Simulation summary

## SrCaO₂ [I4₁/amd, no. 141]
HSE06 results
atomic volume: 16 Å3/atom

## Sb₂O₃ (diantimony trioxide) [P2₁, no. 4]
r2SCAN+rVV10 results
atomic volume: 17 Å3/atom
experimental value: Sb2O3 (Fd-3m): volume = 17.10 Å³/atom (diffraction)

## alpha-titanium nitride iodide [Pmmn, no. 59]
r2SCAN+rVV10 results
atomic volume: 21 Å3/atom
experimental value: volume = 20.68 Å³/atom (diffraction)

## La₂CdSnO₆ [R3, no. 146]
r²SCAN results
atomic volume: 14 Å3/atom

## RhIn₂ [P4/mmm, no. 123]
r²SCAN results
atomic volume: 21 Å3/atom

## Sc₂NiSn₆ [Cmmm, no. 65]
r²SCAN results
atomic volume: 22 Å3/atom

## NaInS₂ [R3̄m, no. 166]
LDA results
atomic volume: 20 Å3/atom
experimental value: volume = 20.76 Å³/atom (diffraction)

## 2H-carborundum [P6₃mc, no. 186], (112̄0) plane strained biaxially by +0.8%
MACE-MPA-0 (machine-learned potential) results
atomic volume: 11 Å3/atom
experimental value: unstrained SiC (P63mc): volume = 10.34 Å³/atom (diffraction)

## CsCu₂IBr₂ [P2₁/m, no. 11]
r2SCAN+rVV10 results
atomic volume: 30 Å3/atom

## MgTiSe₃ [R3̄, no. 148]
PBE results
atomic volume: 23 Å3/atom

## YFeCo₄ [Cmmm, no. 65]
r²SCAN results
atomic volume: 14 Å3/atom

## MnV₂O₇ [R3̄, no. 148]
r2SCAN+U results
atomic volume: 15 Å3/atom

## CsAcF₄ [R3̄m, no. 166]
vdW-DF3-opt2 results
atomic volume: 22 Å3/atom

## LiAsF₆ (lithium hexafluoroarsenate(V)) [Fm3̄m, no. 225]
r²SCAN results
atomic volume: 13 Å3/atom

## NaCaGa2Sn2 [P63/mmc]
r²SCAN results
atomic volume: 27 Å3/atom

## LiAgTe₂ [Pnma, no. 62], ISPIN = 1
r2SCAN+rVV10 results
atomic volume: 26 Å3/atom

## CsCl-type RuGa, (110) plane strained biaxially by +1%
PET-MAD-S 1.6 (machine-learned potential) results
atomic volume: 14 Å3/atom
experimental value: unstrained RuGa (Pm-3m): volume = 13.64 Å³/atom (diffraction)

## LiBaBr₃ [Ama2, no. 40]
r²SCAN results
atomic volume: 30 Å3/atom

## Na₂ZnGeS₄ [Pc, no. 7]
r²SCAN results
atomic volume: 23 Å3/atom

## I-AuBr [I41/amd], -1% biaxial strain in the (110) plane
PBE+D3(BJ) results
atomic volume: 28 Å3/atom
experimental value: unstrained AuBr (I41/amd): volume = 27.85 Å³/atom (diffraction)

## Y2CoRuI [P63mc]
r2SCAN+rVV10 results
atomic volume: 24 Å3/atom

## Na₄Mg₃ZnAs₄ [I4̄2m, no. 121]
PET-OMAD-S (machine-learned potential) results
atomic volume: 22 Å3/atom

## HfZrTi2N4 [I-4m2]
PET-MAD-S 1.6 (machine-learned potential) results
atomic volume: 11 Å3/atom

## CrVO4-type titanium(III) orthophosphate [Cmcm, no. 63]
r2SCAN+U results
atomic volume: 11 Å3/atom
experimental value: volume = 11.09 Å³/atom (diffraction)

## MgRhIn [Pmmm, no. 47]
PBE results
atomic volume: 21 Å3/atom

## BaPb3Sn2 [P-3m1]
r²SCAN results
atomic volume: 32 Å3/atom

## Sc2InGaN4 [Cmmm]
AM05 results
atomic volume: 11 Å3/atom

## Ti₃ZrN₄ [P6̄m2, no. 187]
r²SCAN results
atomic volume: 10 Å3/atom

## TaMo [Pm-3m]
PBEsol results
atomic volume: 16 Å3/atom

## omega-zirconium [P6/mmm, no. 191]
EAM (force field) results
atomic volume: 23 Å3/atom
experimental value: Zr (Im-3m): volume = 23.72 Å³/atom (diffraction)

## fcc iridium [Fm3̄m, no. 225]
r²SCAN results
atomic volume: 14 Å3/atom
experimental value: volume = 14.15 Å³/atom (diffraction)

## BaYCuSe₃ [Cmcm, no. 63]
PBE results
atomic volume: 26 Å3/atom